First-principles data

* MgS in P$\bar{6}$m2: DFT-HSE06 theoretical direct gap E$_{g}$^dir 4.25 eV
* Al$_{7}$Zn in Fm$\bar{3}$m: DFT-r2SCAN mean atomic volume 15.7 Å³ per atom
* MgO$_{3}$Se in R$\bar{3}$: HSE06+D3 E$_{f}$ -1.70 eV/atom [lab value: MgO3Se (phase not stated): formation enthalpy -900.34 kJ/mol (298.15 K, solution calorimetry)]
* SiC: 4H-SiC with 3 H added and 1 Si removed, in charge state +1, structure ea6094: DFT-r2SCAN energy relative to the starting structure -10.20 eV
* NaCu4S4 in P-3m1, (10-10) surface: DFT-PBE WF 4.41 eV
* ordered Sn$_{0.5}$Si$_{0.5}$C in P6$_{3}$mc, -0.8% biaxial strain in the (0001) plane: DFT-PBE lowest optical phonon frequency at Γ (imaginary shown as negative) 82.44 cm⁻¹
* TiTa5AuGe in Pmm2: DFT-r2SCAN E$_{f}$ -0.16 eV/atom
* Na$_{2}$O$_{11}$Ti$_{5}$ in C2/m: DFT-r2SCAN E$_{f}$ -3.12 eV/atom
* α-Al2O3 in R-3c: DFT-HSE06 theoretical direct gap E$_{g}$^dir 8.14 eV [lab value: band gap 8.7 eV (hR10, ceramic, >99% purity)]
* CdHfO$_{3}$ in Cmcm: DFT-PBE theoretical VBM–CBM gap 2.39 eV
* rocksalt NSc in Fm$\bar{3}$m, +1.5% biaxial strain in the (001) plane: WC lowest optical phonon frequency at Γ (imaginary shown as negative) 258.7 cm⁻¹
* LiO$_{6}$OsSr$_{3}$ in R$\bar{3}$c: r2SCAN+rVV10 E$_{f}$ -2.53 eV/atom
* CdCl$_{4}$K$_{2}$ in I4/mmm: rSCAN (remark: doubtful: it includes the strain energy of another functional's geometry) E$_{f}$ -1.84 eV/atom
* Na7(HPO4)2(PO4) in Pmn21: DFT-r2SCAN ρ 2.43 g/cm³, decomposition energy (negative if stable) 43 meV/atom, E$_{coh}$ per atom 4.55 eV/atom
* IrRu in P$\bar{6}$m2: DFT-PBEsol mean atomic volume 13.7 Å³ per atom
* GaIn2P3 in P3m1: PET-OMAD-S (machine-learned potential) mean atomic volume 23.6 Å³ per atom
* GeHgS$_{4}$Tl$_{2}$ in I$\bar{4}$2m: DFT-r2SCAN hole effective mass in the heaviest direction 3.90 mₑ, splitting between the top two valence bands at the VBM 0.82 eV, minimum interband spacing to the next-higher band over near-edge electron states 1.13 eV, smallest separation ΔE$_{min}$ to the next band for near-edge hole states 0.53 eV, maximum electron or hole effective mass over all directions 3.90 mₑ
* half-Heusler AsHfRh: DFT-r2SCAN ρ 10.72 g/cm³, E$_{coh}$ per atom 5.96 eV/atom
* NbVO5 in Cmcm: DFT-HSE06 theoretical direct gap E$_{g}$^dir 2.45 eV
* GeI$_{4}$Li$_{2}$ in Fmm2: at 0 K, r2SCAN largest clamped electro-optic coefficient 51.69 pm/V, highest clamped EO figure of merit n³r 793.7 pm/V, clamped n³r/ε in the optimal direction (ε parallel to the applied field) 36.30 pm/V
* F$_{5}$O$_{2}$Sn$_{2}$Ta in P$\bar{1}$, no spin: r2SCAN+rVV10 theoretical direct gap E$_{g}$^dir 2.95 eV
* ScZrN2 in R-3m: DFT-r2SCAN mean atomic volume 11.7 Å³ per atom
* WSeTe in Pm, sheet, 2 layers: PET-OMat-S+D3(BJ) (machine-learned potential) cleaving energy 0.57 J m-2
* Br$_{3}$CsMg in P6$_{3}$/mmc: r2SCAN+rVV10 mean atomic volume 31.8 Å³ per atom
* rocksalt AsSc in Fm$\bar{3}$m, -2.4% biaxial strain in the (001) plane: DFT-r2SCAN density of states N(E) averaged over approximately E$_{F}$ ± 0.2 eV 0.109 states/eV per atom, orientationally averaged unscreened plasma frequency 2.794 eV, basal-plane Drude plasma energy ħω_p 2.841 eV, c-axis Drude plasma frequency 2.698 eV, direction-averaged ρλ 48.10 10⁻¹⁶ Ω m², resistivity–mean free path product in the basal plane 46.80 10⁻¹⁶ Ω m²
* hexagonal NTa$_{2}$ in P$\bar{3}$1m, no spin: DFT-PBE mean atomic volume 13.5 Å³ per atom
* Cr$_{4}$N$_{3}$NaO$_{2}$ in R$\bar{3}$m, double counting: following, kelvin: 600: PBEsol+DMFT at 600 K magnetic-ion PDOS normalized to the total DOS at the poorer DMFT gap edge (0 when the gap is absent or determined by a wide band) 50 %
* AgBiSe$_{2}$ in Fdd2: r2SCAN+D4 mean atomic volume 25.0 Å³ per atom [lab value: AgBiSe2 (R-3m): volume 24.77 Å³/atom (diffraction)]
* Ge$_{2}$Lu$_{2}$O$_{7}$ in C2/m: DFT-PBE E$_{f}$ -2.55 eV/atom
* OZn: DFT-PBEsol bulk elastic modulus 147 GPa [lab value: bulk modulus 141.4 GPa]
* Ag$_{3}$Br$_{4}$Li in Pm$\bar{3}$m: DFT-PBEsol hole effective mass (harmonic mean over directions) 0.555 mₑ, isotropic shear modulus μ (Hill approximation) 11.78 GPa, Young's modulus E in the Hill approximation 32.60 GPa, maximum zone-centre vibrational frequency of the computational cell 136.8 cm⁻¹, enthalpy of mixing ΔH$_{mix}$ from the Fm$\bar{3}$m end members AgBr and LiBr 8.121 meV/atom, ν$_{VRH}$ 0.384
* ordered K$_{0.75}$Li$_{0.25}$ in Fm$\bar{3}$m: PET-OMAD-S (machine-learned potential) maximum zone-centre vibrational frequency of the computational cell 150.6 cm⁻¹, alloy formation energy referenced to the Im$\bar{3}$m phases of potassium and lithium 92.99 meV/atom